Q: What does r2SCAN give for ZrTi2O6 [P1]?
A: The highest linear electro-optical (Pockels) coefficient is 4.14 pm/V, the (n³r)_max is 57.6 pm/V and the maximum n³r/ε with ε along the applied field is 0.95 pm/V.

Q: What does r2SCAN give for MnRhAs2 [P-3m1]?
A: The N(EF) is 0.34 per eV per atom.

Task: estimate the r2SCAN result for Pr6Fe13Bi [I4/mcm].
Answer: 5d-projected local density of states at the Fermi level per eV per praseodymium atom 0.77, 3d-projected local density of states at the Fermi level per eV per iron atom 0.48, 6s-projected local density of states at the Fermi level per eV per bismuth atom 0.019 and 6p-projected local density of states at the Fermi level per eV per bismuth atom 0.15

Q: What does r2SCAN give for spodumene (LiAlSi2O6)?
A: The energy above the ground-state hull is 7 meV atom⁻¹, the cohesion energy is 6.18 eV atom⁻¹ and the mass density is 3.17 g/cc.
As measured, it has a density of 3.15 g/cm³ (low spodumene, monoclinic, 293 K).

Q: What does r2SCAN give for La3RhPt2In3 [P-62m, No. 189]?
A: The ε2^inter(3 eV) is 12 and the ε2^inter(5 eV) is 8.2.

Q: What does PBEsol give for Ni2Cu13 (001) [P-1, No. 2] (13.9 Å film)?
A: The E_vac − EF is 4.56 eV.

Task: estimate the r2SCAN result for trititanium aluminide (Ti3Al) [Pm-3n, No. 223].
Answer: absorption cross section per particle volume (C_abs/V) for a small sphere immersed in water, 400 to 700 nm 17 μm²/μm³ and absorption cross section per particle volume (C_abs/V) for a small sphere immersed in water, 700 to 1350 nm 4.1 μm²/μm³

Task: estimate the r²SCAN+rVV10 result for the monoclinic Sr2Ru3O10(110)/hexagonal MoTe2(0001) interface (remark: this method failed a lab check: work of separation).
Answer: work of interfacial separation 0.372 J/m^2

Q: What does r2SCAN give for TiV5Mo2 [I4/mmm]?
A: The ⟨V_Bader⟩(Ti) is 11.0 Å3, the ⟨V_Bader⟩(V) is 12.8 Å3 and the ⟨V_Bader⟩(Mo) is 19.7 Å3.

Q: What does r²SCAN+SOC give for Li3Sc2(PO4)3 [P21/c, No. 14]?
A: The valence-band spin splitting is 0.00 meV, the linear-in-k valence-band spin-splitting parameter is 0.00 eV Å, the conduction-band spin splitting Δc is 0.00 meV and the conduction-band spin-splitting coefficient α is 0.00 eV Å.

Q: What does BEEF-vdW give for half-Heusler MnPtSn [F-43m, No. 216]?
A: The unit-cell parameter a is 6.287 Å.
In the lab, it shows a = 6.264 Å (diffraction).

Task: estimate the r2SCAN result for barium tetrafluoroborate (Ba(BF4)2) [C2/m, No. 12].
Answer: compression modulus 43 GPa

Q: What does r²SCAN+rVV10 give for C6H16Cl2N2O3 [P21, No. 4]?
A: The compression modulus is 20 GPa.

Task: estimate the r2SCAN result for Co2CrGa [Fm-3m].
Answer: ⟨V_Bader⟩(Co) 12.1 Å3, ⟨V_Bader⟩(Cr) 9.9 Å3 and ⟨V_Bader⟩(Ga) 11.6 Å3

Task: estimate the r²SCAN+rVV10 result for CrAsS4 (2L) (remark: this method failed a lab check: work of separation).
Answer: interlayer separation energy 0.265 J/m^2

Q: What does r2SCAN give for Pd8AgAs2 [Cm]?
A: The number of electrons in occupied 4p states per As atom is 3.3 and the barycentre of the filled part of the As 4p band referenced to the Fermi energy is -5.00 eV.

Q: What does r2SCAN give for SrAuAs [P63/mmc, No. 194]?
A: The C11 is 146 GPa, the C12 is 63.2 GPa, the C13 is 26.1 GPa, the C33 is 83.1 GPa and the C44 is 28.4 GPa.

Q: What does r²SCAN+rVV10 give for Ca2BiVO6 [Cmc21, No. 36]?
A: The atomic volume is 14.4 Å³/atom.

Q: What does r²SCAN+SOC give for mobile holes (h⁺) in NaBa4CuO4(CO3)2 [I-42m, No. 121]?
A: The max. power factor/τ (T = 300 K) is 7.3 ×10¹⁰ W/(m K² s), the max. power factor/τ (T = 600 K) is 13 ×10¹⁰ W/(m K² s) and the max. power factor/τ (T = 900 K) is 17 ×10¹⁰ W/(m K² s).

Q: What does r²SCAN+U give for Tl2Co3ScF12 [C2/m, No. 12]?
A: The magnetic moment per atom is 0.18 μB per atom.

Q: What does r²SCAN+U give for cavoite (CaV3O7)?
A: The root mean square displacement (RMSD) of O along the crystallographic a axis at 298 K is 0.103 Å, the root mean square displacement (RMSD) of O along the crystallographic b axis at 298 K is 0.097 Å and the √⟨u_c²⟩ of O at 298 K is 0.099 Å.

Q: What does HSE06 give for Y4Sn2Ge [C2/m, No. 12]?
A: The theoretical band-gap energy is 0.00 eV.

Task: estimate the PET-OMat (a learned potential that was trained on PBE), at its own relaxed structure and not DFT's result for half-Heusler HfPdSn [F-43m].
Answer: formation energy -0.72 eV atom⁻¹

Q: What does r²SCAN+U give for Sr3Fe2O5 (001) [Immm, No. 71] (O-terminated, with Sr beneath)?
A: The surface formation energy is 0.74 J/m^2.